First-principles data

crystal	space group	case	functional	result	measured
V₄CrFe	C2/m	-	DFT-r2SCAN	volume dependence of the magnetic moment, ∂ln m/∂ln V 9.74; bulk modulus B 137 GPa	-
HfNb2WN4	Pmm2	-	DFT-r2SCAN	D(E) averaged from about 0.2 eV below to about 0.2 eV above EF 0.175 states/eV per atom	-
brannerite-type MgV₂O₆	-	-	DFT-r2SCAN	calculated band-gap deformation potential dE_g/d ln V 1.82 eV; calculated aV (lowest direct gap) 2.14 eV; bulk modulus B 32.7 GPa	-
Sr₂Zn₂O₂SeS	P3m1	selenium vacancy	r²SCAN with HSE06 band edges	charge-state transition level (0/2+) referenced to the VBM 1.54 eV; charge-state transition level (0/2+) under the CBM 1.56 eV; acceptor ionization energy (−/0) 2.92 eV; charge-state transition level (−/0) under the CBM 0.18 eV	-
wolframite-type FeVO4	P2/c	-	DFT-PBEsol	largest single-site spin moment (m_max) 3.723 Bohr magnetons	FeVO4 (P-1): ordered moment 4.51 μB (for Fe, the largest of three sites, along the ellipse's major axis, at 2 K, by neutron diffraction)
Ba₃Si₆O₉N₄	P3	(10-10) surface plane, Si-terminated, with N beneath, from the bulk band edges	DFT-r2SCAN	valence band maximum below the vacuum level 5.92 eV	-
LuNiO₂	C2/m	double counting: following, bands: pbesol, kelvin: 600	PBEsol+DMFT at 600 K, paramagnetic	calculated energy gap of the paramagnetic state from dynamical mean-field theory 2.1 eV; largest PM-state long-lived site magnetic moment along one axis calculated with DMFT 1.02 Bohr magnetons; largest instantaneous local magnetic moment along one axis from DMFT 1.16 Bohr magnetons	-
Ca₂Pd₉Bi	P4/mmm	-	DFT-r2SCAN	real dielectric function ε1(633 nm) -0.51; dielectric loss factor ε″ at 633 nm wavelength 21	-